* YPt2Si (space group Pnma): r2SCAN bare intraband plasma frequency ħω_p 2.88 eV, minimum unscreened plasma energy over polarizations 2.33 eV, energy of the lowest plasmon mode 18.06 eV, solar absorptance of an opaque sample 49 %, visible transmittance T_vis at a film thickness of 10 nm 23 %, width of the energy range where the principal components of Re ε differ in sign 0.00 eV
* HfGe2SiO8 (space group Pmmn): HSE06 strong-absorption edge at α = 10 × 10⁴ cm⁻¹ 5.924 eV, reflectivity R(λ = 589 nm) 10.13 %, n(589 nm) 1.934, extinction coefficient k at 589 nm 0.000, n(193 nm) 2.272, extinction coefficient k at 193 nm 0.231
* Cd2La3As6 (space group C2/m): r2SCAN bare intraband plasma frequency ħω_p 4.11 eV, minimum unscreened plasma energy over polarizations 0.46 eV, energy of the lowest plasmon mode 13.90 eV, solar absorptance of an opaque sample 54 %, visible transmittance T_vis at a film thickness of 10 nm 36 %, width of the energy range where the principal components of Re ε differ in sign 0.77 eV
* SrAuScTe3 (space group P21/m), holes: r2SCAN + spin-orbit coupling (remark: The undoped crystal's own electrons and holes change the coefficient by 10 μV/K or more up to 10¹⁹ per cm³ at 600 K and up to 10¹⁹ at 900 K, and the second set's often at heavier doping and lower temperature too. Those values hang on the gap, and on giving electrons and holes the same relaxation time. r2SCAN usually makes a gap too narrow. HSE06 gives these bands a gap of 0.57 eV) Seebeck coefficient (1e+18 cm⁻³ doping, 600 K) 97 uV/K, Seebeck coefficient (1e+19 cm⁻³ doping, 600 K) 240 uV/K, Seebeck coefficient (1e+20 cm⁻³ doping, 600 K) 121 uV/K, Seebeck coefficient (1e+21 cm⁻³ doping, 600 K) 40 uV/K
* Zr2N2Te (space group P-3m1), ε_[11-20] = -0.75%, uniaxial: r2SCAN N(E) within ~0.2 eV of E_F 0.110 states/eV per atom, strain energy 0.562 meV per atom, uniaxial stress (tension positive) -1.340 GPa
* LuAlO3 (space group R3c): PBEsol frequency of the lowest Γ-point optical mode (negative values denote imaginary frequencies) 107.7 1/cm
* GaSc3N(111) slab (space group Pm-3m), Sc3Ga-terminated, with N beneath and, on the other side, N-terminated, with Sc3Ga beneath: r2SCAN avg. surface energy γ_s 1.98 J m⁻², half the trace of the mean surface stress tensor (tensile positive) 0.6 N/m
* Ge3C (space group C2/m): r2SCAN theoretical density 5.637 g/cm³, mean NN distance 2.023 Å, lattice constant a 12.14 Å, unit-cell edge length b 3.592 Å, c 6.304 Å, conventional-cell β 99.85 degrees
* C13H14BrN3O2 (space group P-1): r2SCAN+rVV10 shear elastic modulus 5.7 GPa, modulus of elasticity in tension 15.1 GPa, Poisson's ratio ν 0.33, theoretical density 1.67 g/cm³, bulk modulus B 14.2 GPa, elastic anisotropy (universal index) 4.2
* TiAl(101) bonded to CaF2(110) (fluorite type): r2SCAN+rVV10 (remark: this method failed a lab check: a work of adhesion's change between two substrates) work of separation (WoS) 0.68 J m⁻², adhesion energy W_ad (capped at twice the metal's surface energy) 0.68 J m⁻², Young's contact angle 132 degrees
* C8H24O12Si8 (space group R-3): r2SCAN+rVV10 hull distance 20 meV per atom, E_coh 4.87 eV atom⁻¹, theoretical density 1.63 g/cm³
* InZnGdTe3 (space group Cmcm): r2SCAN+rVV10 hull distance 38 meV per atom, E_coh 3.59 eV atom⁻¹, theoretical density 6.39 g/cm³, SOC-corrected formation energy -0.891 eV atom⁻¹
* HfSiO4 (space group I41/amd), temperature: 300: Boltzmann equation in r2SCAN lattice thermal conductivity (κ_xx + κ_yy + κ_zz)/3 at room temperature in r2SCAN 19.7 W/mK, lowest principal lattice thermal conductivity at room temperature from the phonon Boltzmann equation with r2SCAN force constants 18.76 W/mK, ratio of κ_L in the most conductive direction to that in the least conductive at room temperature (Boltzmann transport, r²SCAN) 1.15, r2SCAN BTE mode-averaged phonon linewidth normalized by frequency at room temperature 1.00 %, wave-like tunneling fraction of the lattice thermal conductivity at room temperature from the Boltzmann transport equation with r2SCAN 1.67 % [experiment: thermal conductivity 13.3 W/(m K) (polycrystal, 97.6% dense, 303 K, laser flash and hot disk)]
* ordered CuGe0.5Si0.5As2 (space group I-42m): r2SCAN formation energy -0.1 eV atom⁻¹
* ZrMn2Ru3 (space group P-3m1): r2SCAN theoretical density 9.29 g/cm³, formation energy ΔE_cp relative to the most competing phases 204 meV per atom, E_coh 5.29 eV atom⁻¹, DOS(E_F) 1.02 per eV per atom
* Sc6CO2N2 (space group C2/m): r2SCAN ε_2 at 3 eV excluding the intraband (Drude) term 5.6, ε_2 at 5 eV excluding the intraband (Drude) term 5.7